With HSE06+D3(BJ), we obtain for MgPb2I6 in C2/m a lowest optical phonon at the zone centre (negative if imaginary) of 11.68 cm⁻¹.
With r²SCAN+rVV10, we obtain for Ga$_{0.06}$Ge$_{0.25}$Sb$_{0.14}$Se$_{0.55}$ glass (remark: a learned potential made the glass; this method failed its lab check; its conductivities tend to be low) a Allen-Feldman thermal conductivity at 300 K of 0.177 W/(m K) and a thermal diffusivity at 300 K of 0.126 mm²/s.
Calculations on electrons in ordered Ba$_{1.5}$Sr$_{0.5}$NF in Cm with HSE06 + spin-orbit coupling yield a Seebeck coefficient at 600 K (doping 1e+18 per cm³) of -620 μV/K, a Seebeck coefficient at 600 K (doping 1e+19 per cm³) of -422 μV/K, a Seebeck coefficient at 600 K (doping 1e+20 per cm³) of -231 μV/K and a Seebeck coefficient at 600 K (doping 1e+21 per cm³) of -74 μV/K.
With r²SCAN, we obtain for the (110) surface of MoSi2-type FeAl2 in I4/mmm (ending in FeAl2 over FeAl2) a surface energy of 1.78 J/m².
With r²SCAN+rVV10, we obtain for La$_2$InSb$_4$ in P$\bar{4}$m2 a states at the Fermi level of 0.25 per eV per atom.
Calculations on Hf$_3$Ta$_3$N in Fd$\bar{3}$m with r²SCAN yield an interband ε2 (3 eV) of 20 and an interband ε2 (5 eV) of 9.0.
With HSE06, we obtain for Sr$_8$Ni$_3$N$_8$ in C2/m a calculated least direct gap of 1.42 eV.
Calculations on LaNiO$_2$ in P4/mmm (for T = 600 K) with r²SCAN+U yield a cubic forces at classical thermal displacements percent of harmonic of 26, a four phonon percent of heat carrying phonons scattering of 17 and a tunnelling percent of conductivity of 11.
Calculations on the oxygen–fluorine complex (O$_{i}$–F$_{O}$) in alpha-aluminum(III) oxide with HSE06 (remark: F_O–O_i(-1) has rearranged away from the named sites; shallow levels aren't counted) yield a lowest stable charge of -1 e.
Calculations on Ni$_2$PtSn in Fm$\bar{3}$m with r²SCAN yield a unscreened plasma energy of free electrons of 6.37 eV, a lowest plasmon of 13.85 eV, a plasmonic quality −ε1/ε2 at 633 nm of 0.39, a sunlight absorbed by an opaque piece of 38 %, a daylight through a 10 nm film of 35 % and a mean interband ε2 from 800 to 2500 nm of 20.
Calculations on SrBi$_2$S$_4$ in R$\bar{3}$m with LDA yield a hole mass (harmonic mean over directions) of 0.387 m_e.
Calculations on CeRhPd$_6$ in P4/mmm with r²SCAN yield a formation energy of -0.39 eV per atom.
Calculations on Bi2InO6 in P321 with r²SCAN yield a nearest neighbours (Bi–O) of 2.10 Å and a nearest neighbours (In–O) of 2.15 Å.
Calculations on Li2CePuCl8 in P2/m with r²SCAN+U yield a sizes of spin moments (with spin-orbit coupling, Ce) of 0.98 μB, a sizes of spin moments (with spin-orbit coupling, Pu) of 4.52 μB and a net spin moment (with spin-orbit coupling) of 5.84 μB per formula unit.
With r²SCAN, we obtain for the MoP/ZnO(0001) interface an interface energy of 1.04 J/m².
Calculations on Cu$_6$SnWSe$_8$ in F$\bar{4}$3m with r²SCAN yield a field gradient Vzz (Cu) of 5.96 ×10²¹ V/m², a field gradient's asymmetry (Cu) of 0.75, a quadrupole coupling size (Cu) of 31.7 MHz, a highest NQR line (Cu) of 17.3 MHz, a field gradient Vzz (Sn) of 0.00 ×10²¹ V/m² and a field gradient Vzz (W) of 0.00 ×10²¹ V/m².
Calculations on Ca$_5$CuAu$_2$ in Pbam with r²SCAN yield a states at the Fermi level of 0.53 per eV per atom.
Calculations on amorphous Si55B29H11C5 at 2.268 g/cm³ with r²SCAN+rVV10 (remark: a learned potential made the glass) yield a pressure of -0.4 GPa.
Calculations on AgBS2 in C2/c with HSE06+D3 yield a calculated band gap of 2.70 eV.
With PBEsol, we obtain for BaAl$_4$GeSi$_2$ in P4/mmm a volume of 21.0 Å³ per atom.
With r²SCAN, we obtain for antiperovskite tetracobalt nitride (+2% [111] uniaxial strain) a density of states within about 0.2 eV of the Fermi level of 0.851 states/eV per atom, a spin polarisation near the Fermi level of -76.53 %, a largest spin moment on one atom of 2.105 μB, an energy relative to the unstrained cell of 0.645 meV/atom and a uniaxial stress, positive in tension of 2.789 GPa. Measurements on Co4N (Pm-3m) find an ordered moment of 1.48 μB (film, for Co, 300 K, XMCD).
Calculations on RhSbO$_4$ in I4$_1$md with r²SCAN + spin-orbit coupling (remark: The undoped crystal's own electrons and holes change the coefficient by 10 μV/K or more up to 10¹⁸ per cm³ at 600 K and up to 10²⁰ at 900 K, and the second set's often at heavier doping and lower temperature too. Those values, of which some even have their sign reversed, hang on the gap, and on giving electrons and holes the same relaxation time. r2SCAN usually makes a gap too narrow. HSE06 gives these bands a gap of 1.98 eV) yield a undoped Seebeck coefficient with scattering by density of states (600 K) of -600 μV/K and a undoped Seebeck coefficient with scattering by density of states (900 K) of -389 μV/K.
Calculations on cadmoselite (cadmium(II) selenide) with r²SCAN+rVV10 yield a specific heat at 300 K of 0.252 J/(g K).
With r²SCAN+rVV10, we obtain for CuAsO$_4$ in C2/m an energy above hull of 129 meV/atom, a cohesive energy of 4.04 eV/atom and a density of 4.81 g/cm³.